Computed values

Q: What does DFT-HSE06 give for rhombohedral Ra2PI (R-3m)?
A: The calculated least direct gap is 1.93 eV, the calculated band gap with spin-orbit coupling is 1.80 eV and the calculated least direct gap with spin-orbit coupling is 1.80 eV.

Task: estimate the DFT-HSE06 result for C6H4Cl2N2NiO (P2/c).
Answer: calculated least direct gap 2.83 eV

Task: estimate the DFT-HSE06 result for KYGeSe4 (P21).
Answer: calculated least direct gap 2.59 eV and calculated band gap with spin-orbit coupling 2.51 eV

Q: What does DFT-HSE06 give for orthorhombic LaH2At (Pmmn)?
A: The calculated least direct gap is 3.06 eV, the calculated band gap with spin-orbit coupling is 2.01 eV and the calculated least direct gap with spin-orbit coupling is 2.49 eV.

Q: What does DFT-HSE06 give for Cs2BaHgF6 (Fm-3m)?
A: The calculated least direct gap is 5.71 eV, the calculated band gap with spin-orbit coupling is 5.02 eV and the calculated least direct gap with spin-orbit coupling is 5.59 eV.

Task: estimate the GW (G0W0 from r2SCAN) result for tetragonal indium(II) sulfide (I4/mmm).
Answer: calculated least direct gap 1.66 eV, quasiparticle weight at valence top 0.78, quasiparticle weight at conduction bottom 0.78, calculated band gap with spin-orbit coupling 0.71 eV and calculated least direct gap with spin-orbit coupling 1.66 eV
When InS (orthorhombic, Pnnm) is measured, the smallest direct gap is 2.58 eV (single crystal, 10 K, optical absorption). When InS (β, orthorhombic, Pnnm) is measured, the band gap is 2.07 eV (indirect).

Task: estimate the DFT-HSE06 result for trigonal trifluorosulfonium tetrafluoroborate (P3).
Answer: calculated least direct gap 7.90 eV

Task: estimate the DFT-HSE06 result for chalcopyrite-type BeSiP2.
Answer: calculated least direct gap 1.87 eV and calculated band gap with spin-orbit coupling 1.86 eV